| Compound | Symmetry | System | Theory | Remark | Result | experiment |
|---|---|---|---|---|---|---|
| Cu2Ga2Te3S | C2 | F on Te's site, site 2a at 0 0.73 0, in the growth that favours it most | r2SCAN+rVV10 with HSE06 band edges | - | ΔH_f (E_F = E_VBM + E_g/2) 1.98 eV | - |
| hexagonal zirconium disulphide | P6₃/mmc | - | r2SCAN+rVV10 | - | exfoliation energy per unit area 11.3 meV/Å²; energy per atom required to isolate a layer from the bulk 44 meV per atom; interlayer binding energy for an energetically more favourable stacking 16.8 meV/Å²; ionisation energy I of the free-standing layer 6.79 eV | - |
| monoclinic silver potassium nitrate | P2₁/c | - | r2SCAN shifted to the HSE06 gap | - | direct optical absorption onset E_onset at 1 μm⁻¹ 4.40 eV; calculated absorption threshold measured from the band-gap energy 0.15 eV; direct optical absorption onset E_onset at 10 μm⁻¹ 4.71 eV; direct absorption coefficient at 589 nm 0.00 per μm; limiting efficiency of a 0.5-micrometre-thick solar cell based on the direct absorption spectrum 0.0 % | - |
| LaGaO3 | P4/mbm | - | r2SCAN shifted to the HSE06 gap | - | static refractive index n(0) 2.08; electronic part of the relative permittivity (ε_el) 4.34; real refractive index (589 nm) 2.12; long-wavelength Δn 0.036; Δn(589 nm) 0.038; Abbe number V_d 39 | - |
| monoclinic Rb₂Y₂BiO₆ | C2/m | - | HSE06 hybrid DFT | - | maximum magnitude of the atomic-sphere moment μ(O) 0.15 μB; maximum magnitude of the atomic-sphere moment μ(Bi) 0.12 μB | - |
| trigonal KMnScF₆ | P3̄1c | - | r2SCAN+U | - | N_v at 300 K 2.2e+21 cm⁻³; energy separation to the next valence band of the same spin 0.00 eV | - |
| triclinic Au₄SnSb | P1 | - | r2SCAN meta-GGA | - | Im ε_inter at ħω = 0.5 eV 88; Im ε_inter at ħω = 0.75 eV 63; Im ε_inter at ħω = 1 eV 46; Im ε_inter at ħω = 1.25 eV 34; Im ε_inter at ħω = 1.5 eV 33; Im ε_inter at ħω = 2 eV 21 | - |
| tetragonal SrPt₂Ga₂ | I4/mmm | - | r2SCAN meta-GGA | - | Sr 4d partial density of states at the Fermi level per eV per Sr atom 0.36; Pt 5d partial density of states at the Fermi level per eV per Pt atom 0.30; Ga 4s partial density of states at the Fermi level per eV per Ga atom 0.084; Ga 4p partial density of states at the Fermi level per eV per Ga atom 0.47 | - |
| monoclinic Y₂HfTaN₄ | P2/m | - | r2SCAN meta-GGA | - | worst-axis ρ_0λ 13.6 ×10⁻¹⁶ Ω m² | - |
| Pt2PdNi4 | R3m | - | r2SCAN meta-GGA | - | magnetic moment per atom 0.62 μB/atom | - |
| orthorhombic V₄Mn₃Co | Pmmm | - | r2SCAN meta-GGA | - | Im ε_inter at ħω = 0.5 eV 53; Im ε_inter at ħω = 0.75 eV 39; Im ε_inter at ħω = 1 eV 38; Im ε_inter at ħω = 1.25 eV 34; Im ε_inter at ħω = 1.5 eV 30; Im ε_inter at ħω = 2 eV 22 | - |
| cubic BaSrAg₂ | Fm3̄m | - | r2SCAN meta-GGA | - | Im ε_inter at ħω = 0.5 eV 78; Im ε_inter at ħω = 0.75 eV 16; Im ε_inter at ħω = 1 eV 6.7; Im ε_inter at ħω = 1.25 eV 4.3; Im ε_inter at ħω = 1.5 eV 4.5; Im ε_inter at ħω = 2 eV 7.2 | - |
| monoclinic Rb₂NaUCl₈ | P2/m | - | HSE06 hybrid DFT | - | calculated VBM–CBM gap 2.29 eV | - |
| tetragonal EuAu₂Si₂ | I4/mmm | - | r2SCAN meta-GGA | - | Im ε_inter at ħω = 0.5 eV 82; Im ε_inter at ħω = 0.75 eV 42; Im ε_inter at ħω = 1 eV 24; Im ε_inter at ħω = 1.25 eV 16; Im ε_inter at ħω = 1.5 eV 13; Im ε_inter at ħω = 2 eV 13 | - |
| orthorhombic NaTa₃O₈ | Ibam | - | HSE06 hybrid DFT | - | calculated E_g (direct) 4.44 eV; calculated band gap in the presence of spin-orbit coupling 4.26 eV; calculated SOC-corrected minimum direct gap 4.43 eV | - |
| tetragonal CaNiRuGe₂ | I4̄m2 | - | r2SCAN meta-GGA | - | V_zz at the Ge nucleus -7.17 ×10²¹ V/m²; asymmetry parameter of the electric field gradient at Ge 0.61; magnitude of the Ge quadrupole coupling constant 34.0 MHz; highest-frequency Ge NQR line 5.49 MHz | - |
| rhombohedral Na₆AmO₆ | R3̄ | - | HSE06 hybrid DFT | - | calculated VBM–CBM gap 2.38 eV | - |
| tetragonal BaMg₄Ga₂Pb | P4/mmm | - | WC | - | density of states within about 0.2 eV of the Fermi energy 0.355 states/eV per atom | - |
| orthorhombic CsSbTeO₆ | Imma | - | r2SCAN meta-GGA | - | V_zz at the Cs nucleus -0.19 ×10²¹ V/m²; asymmetry parameter of the electric field gradient at Cs 0.35; magnitude of the Cs quadrupole coupling constant 0.016 MHz; highest-frequency Cs NQR line 0.003 MHz; V_zz at the Sb nucleus -9.07 ×10²¹ V/m²; asymmetry parameter of the electric field gradient at Sb 0.36 | - |
| amorphous Si3N4 | - | Hf on Si's site | HSE06 hybrid DFT | this method missed its lab check in oxides; a learned potential made the glass; only 2 of 6 sites gave a value | SD of vertical charge transition level from E_VBM across defect sites (q: -1 → 0) 0.44 eV | - |
| tetragonal Cd₄BeS₅ | I4̄ | - | r2SCAN meta-GGA | - | effective hole mass parallel to the ab plane 0.98 mₑ; hole effective mass along the c axis 1.1 mₑ | - |
| cubic Fe₄N(100) with a B1 ThSe(100) overlayer | - | - | r2SCAN+rVV10 | - | work of separation W_sep 2.24 J/m^2; minimum distance across the interface d_min 2.43 Å; work function of ThSe minus that of Fe₄N -1.53 eV | - |
| tetragonal CuFeI₄ | I4̄ | - | DFT (PBEsol) | not the ground state | largest on-site spin moment 3.472 μB | - |
| rhombohedral Ba₃Lu₄O₉ | R3 | under biaxial strain of -1.2% in the (101̄0) plane | r2SCAN meta-GGA | - | strain energy per atom 3.404 meV per atom; direction-averaged in-plane stress σ_ip (positive for tension) -2.832 GPa | - |
| trigonal TaV₂C | P3̄m1 | - | r2SCAN meta-GGA | - | formation energy -0.30 eV atom⁻¹ | - |
| Zr2Ir4P3 | P-62m | - | r2SCAN meta-GGA | - | Zr 4d partial density of states at the Fermi level per eV per Zr atom 0.32; Ir 5d partial density of states at the Fermi level per eV per Ir atom 0.14; P 3p partial density of states at the Fermi level per eV per P atom 0.068 | - |
| tetragonal CaNiAs₂ | I4̄m2 | - | r2SCAN meta-GGA | - | V_zz at the Ca nucleus 0.03 ×10²¹ V/m²; V_zz at the Ni nucleus 0.68 ×10²¹ V/m²; asymmetry parameter of the electric field gradient at Ni 0.00; magnitude of the Ni quadrupole coupling constant 2.66 MHz; highest-frequency Ni NQR line 1.33 MHz; V_zz at the As nucleus 15.7 ×10²¹ V/m² | - |
| ScGa2 | Imma | - | r2SCAN meta-GGA | - | V_zz at the Sc nucleus -0.91 ×10²¹ V/m²; asymmetry parameter of the electric field gradient at Sc 0.06; magnitude of the Sc quadrupole coupling constant 4.82 MHz; highest-frequency Sc NQR line 1.03 MHz; V_zz at the Ga nucleus 4.57 ×10²¹ V/m²; asymmetry parameter of the electric field gradient at Ga 0.03 | - |
| hexagonal BaSn₃O₄ | P6̄2c | electrons in the conduction band | HSE06 + spin-orbit coupling | - | maximum S²σ/τ at 300 K for abs(S) ≥ 100 μV/K 11 ×10¹⁰ W/(m K² s) | - |
| monoclinic bismuth manganese trioxide | C2/c | single Bi ↔ Mn site swap, charge: 0 | r2SCAN+U | - | energy cost of swapping two nearby atoms 2.21 eV | - |
| Ba2Rh4InSn | P-3m1 | - | r2SCAN meta-GGA | metallic, and in good metals electrons carry most of the heat | bulk/shear modulus ratio 2.71; longitudinal speed of sound 3.75 km s⁻¹; S-wave velocity V_S 1.87 km s⁻¹; average sound speed v_avg 2.09 km s⁻¹; Debye temperature 212 K; minimum lattice thermal conductivity 0.48 W m-1 K-1 | - |
| spinel CdCr2S4 | Fd-3m | on the r2SCAN structure | PBEsol with its own U and V | - | site-resolved spin magnetic moment of Cr 3.09 μB | ordered moment = 3 μB (normal cubic spinel, single crystal, for Cr, 2 K, SQUID magnetometry) |